Calculated properties

Al2TeSe4 (I4/m)
functional: r2SCAN, of the electrons alone, at long wavelengths
birefringence magnitude: 0.638
refractive index (RI): 2.827

h-tungsten trioxide (P6/mmm, hexagonal), +1% uniaxial strain along [11-20], other dimensions held
functional: HSE06@PBE
theoretical minimum direct energy gap: 2.859 eV
experiment: unstrained WO3 (P21/c): smallest direct gap = 3.5 eV (direct optical gap, photoelectrochemical)

Ag2Pd8CAs (P4/mmm, tetragonal)
functional: r²SCAN
formation energy from the elements: -0.11 eV per atom

barium manganese carbonate (BaMn(CO3)2) (R-3, rhombohedral)
functional: r²SCAN
theoretical energy band gap: 3.23 eV

PbRh2Y (Fm-3m, cubic)
functional: r²SCAN
magnetization M: 0.21 Bohr magnetons per atom

Sn2Cs2O3 (R-3m, rhombohedral)
functional: LDA
mass per unit volume: 5.43 g/cm³
experiment: Sn2Cs2O3 (orthorhombic, Pnma): density = 4.84 g/cm³

BeBaS2 (C2/c, monoclinic)
functional: r²SCAN
mass per unit volume: 3.86 g/cm³
cohesive energy per atom: 4.72 eV per atom

Al2W3Nb3 (R32, rhombohedral)
functional: PET-OMAD-S (machine-learned potential)
C44: 100.5 GPa
Poisson's ratio from the Hill-averaged bulk and shear moduli: 0.304
polycrystalline longitudinal elastic wave velocity vl: 5.176 km s⁻¹
speed of sound (shear waves, polycrystal): 2.744 km s⁻¹
ΘD (elastic): 362.0 K

RbS2 (I4/mmm, tetragonal)
functional: revPBE
average DOS within approximately ±0.2 eV of the Fermi level: 1.127 states/eV per atom
average Fermi velocity: 2.441 10⁵ m/s

1T-SnSSe, nanosheet, 1 layer
functional: PET-OMat-S+D3(BJ) (machine-learned potential)
energy of cleavage: 0.33 J/m2

wurtzite ZnSe (P63mc)
functional: Stillinger-Weber (force field)
remark: doubtful: it includes the strain energy of another functional's geometry
total energy per atom referenced to the zinc-blende (B3) structure: 0.07 meV atom⁻¹

In10Pt (P4/mmm, tetragonal)
functional: r²SCAN
mass per unit volume: 8.03 g/cm³
cohesive energy per atom: 2.82 eV per atom
electronic DOS g(EF): 0.463 per eV per atom

Cu2BaO2 (I41/amd, tetragonal)
functional: HSE
theoretical Eg (direct): 2.60 eV
mass per unit volume: 5.92 g/cm³
E_hull (compound itself excluded from the hull): -70 meV atom⁻¹

GaSb:Zn (N_Zn = 10^19.3 cm⁻³, T_growth = 700 °C, anion share = 0.5)
functional: r2SCAN
remark: in holes, at the solubility limit
log10 of the doping limit in cm⁻³: 20.72

VTaTiC2 (R3m, rhombohedral)
functional: r²SCAN
formation energy from the elements: -0.73 eV per atom

La3LuO6 (Cm), (010) surface, 3.8 Å film
functional: r2SCAN+D3(BJ)
conduction band minimum below the vacuum level: 1.13 eV

ReTeSe (F-43m, cubic), hydrogen interstitial
functional: the study of a defect (r2SCAN+rVV10, against HSE06's band edges)
ΔHf of the defect at EF = E_VBM + Eg/2 in its most favorable growth limit: 1.59 eV

NaN3 (R-3m), at 6 GPa
functional: GGA-PBEsol
remark: without LO-TO splitting
ω_max(Γ): 2327 cm^-1

TiNa2O3 (C2/m, monoclinic)
functional: r²SCAN
cell volume per atom: 10.9 Å³ per atom

FeSi-type ruthenium monosilicide
functional: HSE
theoretical energy band gap: 0.76 eV
experiment: band gap = 0.31 eV (activated resistivity)

MgRbAs (P4/nmm, tetragonal)
functional: r2SCAN+rVV10
mass per unit volume: 3.63 g/cm³
E_hull (compound itself excluded from the hull): -118 meV atom⁻¹
cohesive energy per atom: 2.74 eV per atom

Zr2Sc3K3O10 (Cmcm, orthorhombic)
functional: r2SCAN+rVV10
mass per unit volume: 3.57 g/cm³
E_hull (compound itself excluded from the hull): 25 meV atom⁻¹
cohesive energy per atom: 6.42 eV per atom

SnAl2 (Fm-3m, cubic)
functional: r2SCAN+D3(BJ)-ATM
remark: doubtful: the cell is unstable against strain in DFT
C11: 28.07 GPa
C12: 61.53 GPa
C44: -22.53 GPa

AgLaBaCl6 (P-6, hexagonal)
functional: GGA-PBEsol
cell volume per atom: 25.0 Å³ per atom